Task: estimate the r2SCAN result for Ta3GeN [Cmcm].
Answer: ΔH$_f$ -0.70 eV per atom

Q: What does r2SCAN give for Fe7Ge [I4/mmm]?
A: The ΔH$_f$ is 0.01 eV per atom.

Task: estimate the r2SCAN result for CuPtNi [I4mm, no. 107].
Answer: ΔH$_f$ -0.05 eV per atom

Q: What does r2SCAN+rVV10 give for AgTeS$_2$O$_8$ [C2/m, no. 12]?
A: The ΔH$_f$ is -1.08 eV per atom.

Task: estimate the r2SCAN+U result for VBF$_5$ [C2/c, no. 15].
Answer: ΔH$_f$ -3.02 eV per atom

Task: estimate the r2SCAN+rVV10 result for C4H6Cl4N2Zr [P21/c].
Answer: ΔH$_f$ -0.69 eV per atom

Q: What does vdW-DF-cx give for Mo$_3$VTi$_4$C$_4$ [R3m, no. 160] (remark: doubtful: it includes the strain energy of another functional's geometry)?
A: The ΔH$_f$ is -0.46 eV per atom.

Q: What does PET-OMat-S (machine-learned potential) give for WReS4 [P-3m1] (remark: doubtful: it includes the strain energy of another functional's geometry)?
A: The ΔH$_f$ is -0.54 eV per atom.

Q: What does LDA give for ordered Cd$_{0.2}$Hg$_{0.4}$Zn$_{0.4}$Te [I$\bar{4}$m2, no. 119] (remark: doubtful: it includes the strain energy of another functional's geometry)?
A: The ΔH$_f$ is -0.18 eV per atom.

Q: What does r2SCAN+D3(BJ) give for SnZrS$_2$Se$_2$ [P$\bar{3}$m1, no. 164]?
A: The ΔH$_f$ is -1.11 eV per atom.

Task: estimate the r2SCAN+rVV10 result for PbEu$_3$N [Pm$\bar{3}$m, no. 221].
Answer: ΔH$_f$ -1.03 eV per atom

Q: What does r2SCAN give for ZnPd$_3$Ni$_2$ [Cmmm, no. 65]?
A: The ΔH$_f$ is -0.17 eV per atom.

Task: estimate the r2SCAN result for Al$_2$MgY$_3$ [P4/mmm, no. 123].
Answer: ΔH$_f$ -0.34 eV per atom

Task: estimate the MS0 result for LaRhIn [P-62m] (remark: doubtful: it includes the strain energy of another functional's geometry).
Answer: ΔH$_f$ -0.77 eV per atom

Q: What does PBEsol give for NpLi$_4$O$_5$ [I4/m, no. 87]?
A: The ΔH$_f$ is -2.43 eV per atom.

Q: What does LDA give for PtMg$_2$Si$_2$ [P4/mbm, no. 127] (remark: doubtful: it includes the strain energy of another functional's geometry)?
A: The ΔH$_f$ is -0.50 eV per atom.

Q: What does r2SCAN give for PdBaGe [P2$_1$3, no. 198]?
A: The ΔH$_f$ is -0.83 eV per atom.

Q: What does r2SCAN+rVV10 give for P$_2$O$_3$ [P2$_1$/c, no. 14]?
A: The ΔH$_f$ is -1.65 eV per atom.
In experiments on P4O6 (P21/m), the formation enthalpy is -1640.1 kJ/mol (derived using P4O10 formation enthalpy of -2983.1 kJ/mol).

Q: What does r2SCAN give for ordered ZnGeSb$_{1.5}$As$_{0.5}$ [C2, no. 5]?
A: The ΔH$_f$ is -0.09 eV per atom.

Task: estimate the r2SCAN+D3 result for Pd$_3$Gd [Pm$\bar{3}$m, no. 221].
Answer: ΔH$_f$ -0.87 eV per atom
As measured, Pd3Gd (Pm-3m) has a formation enthalpy of -319 kJ/mol (powder, direct synthesis calorimetry).

Q: What does HSE06 give for SnGa$_4$ZnSi$_3$O$_{15}$ [P2$_1$/m, no. 11]?
A: The ΔH$_f$ is -2.20 eV per atom.

Q: What does TM give for BaCaCdAsBi [Cmc21] (remark: doubtful: it includes the strain energy of another functional's geometry)?
A: The ΔH$_f$ is -0.88 eV per atom.

Q: What does r2SCAN give for In$_3$YSe$_6$ [R3, no. 146]?
A: The ΔH$_f$ is -1.00 eV per atom.

Q: What does PBEsol give for Al$_2$PdCuSc$_2$ [C2/m, no. 12]?
A: The ΔH$_f$ is -0.64 eV per atom.

Task: estimate the r2SCAN+rVV10 result for MnK$_2$P$_2$S$_6$ [P2$_1$/c, no. 14].
Answer: ΔH$_f$ -0.92 eV per atom

Task: estimate the r2SCAN+D3(BJ) result for Nb$_2$S$_5$ [P2$_1$/m, no. 11].
Answer: ΔH$_f$ -0.94 eV per atom

Q: What does r2SCAN give for Sc3PS2 [Immm]?
A: The ΔH$_f$ is -2.02 eV per atom.

Q: What does r2SCAN+rVV10 give for Pa$_2$KS$_5$ [Immm, no. 71]?
A: The ΔH$_f$ is -1.85 eV per atom.

Task: estimate the r2SCAN result for CeLi$_2$N$_2$ [P$\bar{3}$m1, no. 164].
Answer: ΔH$_f$ -1.12 eV per atom

Task: estimate the r2SCAN+rVV10 result for Cu$_2$TeCl$_2$ [R3, no. 146].
Answer: ΔH$_f$ -0.46 eV per atom

Task: estimate the HSE06 result for α-Cs3Sb2Cl9 [P321].
Answer: ΔH$_f$ -1.50 eV per atom

Task: estimate the r2SCAN+rVV10 result for BiGa$_2$Sb [P$\bar{4}$m2, no. 115].
Answer: ΔH$_f$ -0.10 eV per atom